First-principles data

GGA-PBEsol gives Zr6GeBi2 (P-62c, hexagonal) a volume of 22.2 Å³ per atom.
GGA-PBEsol gives BaZn2PtAu (I4mm, tetragonal) a volume of 21.2 Å³ per atom.
PET-OMAD-S+D3(BJ) (machine-learned potential) gives tetrafluorogermane (C2/c, monoclinic) a volume of 15.0 Å³ per atom. In experiments on GeF4 (I-43m), the volume is 16.50 Å³/atom (diffraction).
optB86b-vdW gives tetragonal platinous sulfide a volume of 18.7 Å³ per atom. Experiment gives it a volume of 18.36 Å³/atom (diffraction).
BEEF-vdW gives defect chalcopyrite HgIn2Te4 a volume of 38.2 Å³ per atom. When it is measured, the volume is 33.81 Å³/atom (diffraction).
r2SCAN+U gives CrVO3 (C2) a volume of 9.9 Å³ per atom.
PET-OMat-S (machine-learned potential) gives Ba5SrLa2In8 (I4/mmm) (+2% biaxial strain in the (100) plane) a volume of 37.3 Å³ per atom.
r2SCAN+U gives NaCrAs2O7 (C2) a volume of 12.0 Å³ per atom.
HSE gives Ta4Os2NiPdSn4 (I-4, tetragonal) ((001)-plane biaxial strain: -1.5%) a volume of 19.0 Å³ per atom.
r²SCAN predicts that α-ZrSi (Pnma) has a volume of 17.7 Å³ per atom. Experimentally, it has a volume of 17.41 Å³/atom (diffraction).
GGA-PBEsol predicts that TiV2Al (F-43m, cubic) has a volume of 14.3 Å³ per atom.
GGA-PBEsol gives LaYSc2Ge2O10 (C2) a volume of 12.9 Å³ per atom.
GGA-PBEsol predicts that RuCoCuAl (P4mm, tetragonal) has a volume of 12.1 Å³ per atom.
GGA-PBEsol predicts that TaW6Mo (P4/mmm, tetragonal) has a volume of 15.8 Å³ per atom.
MS1 predicts that Zr4RuAlC2 (P-6m2, hexagonal) has a volume of 16.5 Å³ per atom.
HSEsol predicts that Bi24HfGeO40 (P23, cubic) has a volume of 15.7 Å³ per atom.
r²SCAN predicts that Pd4PtAg (Fddd, orthorhombic) has a volume of 15.3 Å³ per atom.
SG4 predicts that CaPt2GaGe (I4mm, tetragonal) has a volume of 18.1 Å³ per atom.
GGA-PBEsol gives ZrNi6Al (P4/mmm, tetragonal) ((110)-plane biaxial strain: +1.5%) a volume of 12.0 Å³ per atom.
DFT-LDA predicts that Ca6ZrSe8 (Fm-3m, cubic) (P = 2 GPa) has a volume of 24.6 Å³ per atom.
GGA-PBEsol gives Y2Rh2Zn (C2/c) a volume of 19.3 Å³ per atom.
r²SCAN gives Zr3GeO8 (I-42m, tetragonal) ([001] axis strained uniaxially by +1.6%) a volume of 11.1 Å³ per atom. When unstrained Zr3GeO8 (I-42m) is measured, the volume is 10.91 Å³/atom (diffraction).
AM05 gives bismuth copper selenium oxide (P4/nmm, tetragonal) a volume of 16.9 Å³ per atom.
r²SCAN gives Fe6Rh5Ir (Immm) a volume of 13.4 Å³ per atom.
PET-OMat-S (machine-learned potential) predicts that NaInSe2 (R3m, rhombohedral) has a volume of 25.4 Å³ per atom. Measurements on NaInSe2 (R-3m) find a volume of 23.79 Å³/atom (diffraction).
r²SCAN gives Rb3EuSi2O7 (P6_3/mmc, hexagonal) a volume of 16.7 Å³ per atom.
r2SCAN+rVV10 predicts that Ba2MnThSe5 (Cmc2_1, orthorhombic) has a volume of 30.0 Å³ per atom.
SevenNet-l3i5 (machine-learned potential) predicts that La2B (R-3m, rhombohedral) has a volume of 30.0 Å³ per atom.
r²SCAN gives ZrSnS4 (P-4m2, tetragonal) a volume of 23.8 Å³ per atom.
GFN1-xTB (tight binding) gives ordered GaP0.5As0.5 (Cm, monoclinic) a volume of 23.2 Å³ per atom.
MACE-MPA-0 (machine-learned potential) gives MnPd4Cu3Ni (Fmm2, orthorhombic) (P = 4 GPa) a volume of 13.4 Å³ per atom.
r²SCAN gives SrNiC (Cm) a volume of 17.9 Å³ per atom.